First-principles data

compound  symmetry  case  method  remark  result  expt.
monoclinic C6H6N4  No. 14  -  r2SCAN+rVV10  -  second-order elastic constant C46 11.1 GPa  -
ScIn2YN4  Pmm2  on the lattice of ScGa2YN4  DFT-HSE06  -  calculated smallest direct gap 3.190 eV  -
C16H13ClN2S  P-1  -  r2SCAN+rVV10  -  energy separation between the two highest valence bands 0.24 eV  -
orthorhombic P2O5 (100) contacted by cubic Nb3Au (100)  -  -  r2SCAN+rVV10 with HSE06 band edges  this method failed a lab check: a barrier's change between two metals on one substrate  electron barrier height 0.71 eV; hole barrier height 6.90 eV  -
cubic InTe  No. 225  strained +3% in shear between [001] and [110]  DFT-HSE06  -  minimum optical phonon frequency ω_min at the Γ point (imaginary modes negative) 76.64 cm⁻¹  -
YAcWO6  P312  -  DFT-r2SCAN  -  formation energy -3.22 eV atom⁻¹  -
RuSe  P4/nmm  -  r2SCAN+rVV10  -  L* 73; CIELAB red-green coordinate a* 2; CIELAB b* -3; chroma (C*_ab) 3  -
hexagonal La2O3  P-3m1  Pr on La's site, in the growth that favours it most  r2SCAN with HSE06 band edges  further charges may be stable  energy of formation for net charge 0 with the electron chemical potential at the VBM -0.01 eV  -
tetragonal Ba2Eu3Cu2Mn2O12  No. 139  -  r2SCAN+U  -  magnetic moment at the Cu site 0.12 μ_B; magnetic moment at the Mn site -2.78 μ_B  -
orthorhombic Sn2Ge3  No. 44  -  DFT-HSE06  -  calculated VBM–CBM gap 0.00 eV  -
cubic ScNi4Au  No. 216  uniaxial strain ∥ [111]: +2.4%  DFT-r2SCAN  without LO-TO splitting  maximum zone-center phonon frequency (no LO-TO splitting) 354 cm⁻¹  -
monoclinic SrSiN2  No. 14  -  r2SCAN+rVV10  -  average volume per atom 13.6 Å³ per atom  volume 13.81 Å³/atom (diffraction)